Simulation summary

When BaIrGe$_2$ [Cmcm] is calculated with r2SCAN, the electric field gradient V$_{zz}$ at Ba is -12.7 ×10²¹ V/m², the EFG asymmetry parameter η at the Ba site is 0.66, the Ba quadrupolar coupling constant C$_Q$ (absolute value) is 72.5 MHz, the highest-frequency Ba NQR line is 38.7 MHz, the electric field gradient V$_{zz}$ at Ge is 5.85 ×10²¹ V/m² and the EFG asymmetry parameter η at the Ge site is 0.66. When Sr2RhSi3 [Fmmm] is calculated with r2SCAN, the λ$_{dip}$ (reflectance) is 520 nm and the R at the reflectance dip is 36 %. We ran r2SCAN+rVV10 on OsBrCl$_3$ [P2$_1$/c] and found that its magnetization M is 0.00 Bohr magnetons per atom. We ran r2SCAN+rVV10 on Zr$_2$Te$_2$Se [P$\bar{3}$m1] and found that its unscreened Drude plasma frequency ħω_p is 3.12 eV, its minimum Drude plasma frequency over polarization directions is 1.17 eV, its energy of the lowest plasmon mode is 18.06 eV, its α$_s$ (opaque sample) is 54 %, its T$_{lum}$ (film thickness 10 nm) is 32 % and its spectral width of the hyperbolic regime is 0.62 eV. When a (10$\bar{2}$) slab of Pb$_2$O$_3$ [P2$_1$/c] is calculated with r2SCAN, the surface energy is 0.48 J/m². When P at the Si position (PSi) in SiSeS [Cmmm] is calculated with r2SCAN+rVV10 with HSE06 band edges, the (+/0) level relative to the valence band maximum is 1.56 eV, the (+/0) level's depth below the conduction band minimum is 1.48 eV, the (0/-) level relative to the valence band maximum is 1.84 eV and the (0/-) level's depth below the conduction band minimum is 1.20 eV. When Ba$_3$InSe$_4$Cl [I4/mcm] is calculated with r2SCAN+rVV10, the electric field gradient V$_{zz}$ at Cl is -1.20 ×10²¹ V/m², the EFG asymmetry parameter η at the Cl site is 0.00, the Cl quadrupolar coupling constant C$_Q$ (absolute value) is 2.37 MHz and the highest-frequency Cl NQR line is 1.18 MHz. We ran r2SCAN on Ga$_3$AlO$_6$ [R$\bar{3}$] and found that its computed E$_{gap}$ is 4.11 eV. Measurements on Al0.5Ga1.5O3 (alloy, monoclinic beta, C2/m) find a band gap of 5.15 eV (film, XPS energy loss onset).